K2NiF4-type Rb2MgF4; r²SCAN; lowest q = 0 optical phonon frequency ν_opt (minus sign if imaginary): 83.02 cm^-1
lanthanum palladium gallium silicide La2Pd3Ga4Si [P-4m2]; r²SCAN; intensity reflection coefficient at 450 nm: 51 %; intensity reflection coefficient at 550 nm: 55 %; intensity reflection coefficient at 633 nm: 59 %; intensity reflection coefficient at 650 nm: 60 %
CaOBr2 [Cm]; r²SCAN; electron effective mass along a direction 7° from [101]: 0.28 m₀; electron effective mass along b: 1.6 m₀; electron effective mass along a direction 15° from [10−1]: 4.3 m₀
Cd3Zn2Se3Te2 [Cm], -2.25% uniaxial strain along [100]; evGW0@r²SCAN; calculated VBM–CBM gap: 1.63 eV
FrLa(SeO4)2 [P-3]; r²SCAN; valence-band hole effective mass within the ab plane: 5.8 m₀; hole effective mass along [001]: 5.3 m₀
alpha-tin monosulfide; r²SCAN+rVV10; bulk modulus B0: 33 GPa [experiment: bulk modulus 36.6 GPa (synchrotron powder XRD under pressure)]
Ti2CoIr2CuGa2 [P-4m2]; r²SCAN; electric field gradient Vzz at Ga: -0.65 ×10²¹ V/m²; Ga-site field-gradient asymmetry parameter: 0.80; abs(CQ) for Ga: 2.70 MHz; frequency of the uppermost Ga NQR line: 1.48 MHz
thallium cobalt oxide TlCo3O6 [C2/m]; r²SCAN+U; hydrostatic pressure coefficient of the energy gap: 30.0 meV/GPa; calculated band gap volume deformation potential: -4.09 eV; calculated logarithmic volume derivative of the minimum direct bandgap: -3.58 eV; bulk modulus −V(∂P/∂V): 136 GPa
melt-quenched amorphous La0.51Hf0.39Zr0.1O1.496N0.166; r²SCAN+rVV10 (remark: a learned potential made the glass); density: 7.263 g/cm3; Young's modulus (Y): 99.515 GPa; mean number of nearest neighbours around a cation: 6.357; average bond length: 2.320 Å; formation energy E_f: -3.516 eV per atom
La3ScIn4 intermetallic [P4/mmm]; r²SCAN; CIE 1976 lightness: 81; CIELAB a*: -1; CIELAB b* (+ yellow, − blue): 2; C*: 2
thallium lead plutonium sulfide Tl2PbPuS4 [P2/m]; HSE06; calculated direct band gap: 0.55 eV
LaTeO4F [C2/m]; r²SCAN; single-crystal elastic constant C44: 1.0 GPa; single-crystal elastic constant C55: 22.4 GPa; single-crystal elastic constant C66: 5.7 GPa; single-crystal elastic constant C15: 15.5 GPa; single-crystal elastic constant C25: 1.7 GPa; single-crystal elastic constant C35: 9.6 GPa
orthorhombic barium fluoride, Va_F^0, site 4c at 0.47 0.25 0.83, F-rich; r²SCAN; formation energy without structural relaxation: 6.66 eV; ΔM_net: 1 μB
Sc6PdIn5 intermetallic [Cmmm]; r²SCAN; max. atomic-sphere spin moment ms: 0.26 μB
iron(III) tellurite [Pnma]; r²SCAN+U; electric field gradient Vzz at Fe: 2.79 ×10²¹ V/m²; Fe-site field-gradient asymmetry parameter: 0.13
ZnGa6Al intermetallic [C2/m]; r²SCAN; unscreened plasma energy of the conduction electrons: 9.13 eV; lowest principal unscreened plasma frequency: 7.15 eV; lowest bulk plasmon energy: 13.74 eV; plasmonic FOM (−Re ε/Im ε) at 633 nm: 1.7; solar-weighted absorptance of an optically thick sample: 14 %; daylight transmittance of a 10 nm film: 9 %
calcium iridium platinum germanide CaIrPtGe2 [P4/nmm]; r²SCAN; single-crystal elastic constant C11: 196 GPa; single-crystal elastic constant C12: 97.8 GPa; single-crystal elastic constant C13: 110 GPa; single-crystal elastic constant C33: 188 GPa; single-crystal elastic constant C44: 48.1 GPa; single-crystal elastic constant C66: 61.8 GPa
Ce2Rh2Ga [P-1]; r²SCAN; occupation n_4s per Ga atom: 1.1; normalized first moment of the occupied Ga 4s projected density of states about EF: -6.84 eV; occupation n_4p per Ga atom: 2.0; normalized first moment of the occupied Ga 4p projected density of states about EF: -2.50 eV
cesium magnesium scandium telluride CsMgScTe3 [Cmcm]; r²SCAN+rVV10; calculated direct band gap: 1.57 eV; bandgap calculated with spin–orbit coupling (SOC): 1.17 eV
NbSn2 [Fddd], at 300 K; r²SCAN; cubic-to-harmonic force ratio in percent at classical thermal displacements: 15; percentage of the inverse lifetime of heat-carrying phonons due to four-phonon collisions: 12; off-diagonal contribution to lattice thermal conductivity in percent: 11
europium thorium fluoride EuThF6 [Cmme]; r²SCAN; magnetic moment on the europium atom: 6.77 μB
rubidium magnesium neptunium sulfide Rb3Mg2NpS6 [C2/m]; r²SCAN+rVV10; electron effective mass along b: 3.6 m₀; me* along a: 8.9 m₀
Sr4S3Se [P4/mmm], at 0.5 GPa; optB88-vdW; calculated direct band gap: 2.663 eV
SmIr3B2 [P6/mmm], (10-11) surface, ending in half a plane of Ir over B; r²SCAN; tensile surface stress τ averaged over in-plane directions: 0.1 N/m
Ti2NbC2 [C2/c]; r²SCAN; single-crystal elastic constant C44: 113 GPa; single-crystal elastic constant C55: 178 GPa; single-crystal elastic constant C66: 97.7 GPa; single-crystal elastic constant C15: -28.0 GPa; single-crystal elastic constant C25: 1.0 GPa; single-crystal elastic constant C35: 0.8 GPa
sodium yttrium tin chloride NaYSn2Cl8 [P2/m]; r²SCAN+rVV10; electron effective mass along a direction 9° from [101]: 0.57 m₀; electron effective mass along b: 0.83 m₀; electron effective mass along a direction 12° from [10−1]: 2.0 m₀
Mg2Pd8Bi intermetallic [Immm]; r²SCAN; interband part of Im ε(ω) at a photon energy of 3 eV: 9.8; interband part of Im ε(ω) at a photon energy of 5 eV: 5.2
gallium selenide [P-6m2]; r²SCAN with independent particles and HSE06's gap, where absorption reaches 1 per μm; photon energy at which the absorption coefficient reaches 1 μm⁻¹: 2.00 eV
MnRhZn2 intermetallic [Fm-3m]; r²SCAN + SOC; magneto-crystalline anisotropy energy density K_MCA: -1.36 MJ/m³; MCA energy: -0.46 meV per magnetic atom
Ir2PtCuAl2 intermetallic [C2]; PBEsol; formation enthalpy: -0.49 eV per atom
cubic GeTe(110)/MgV2O6(001) junction; r²SCAN+rVV10 with HSE06 band edges; VBO (GeTe − MgV2O6): 3.16 eV; CBO (GeTe − MgV2O6): -0.54 eV
MgRuBi [P4/nmm]; r²SCAN; nearest-neighbour bond length d(Mg–Ru): 2.73 Å; nearest-neighbour bond length d(Ru–Bi): 2.78 Å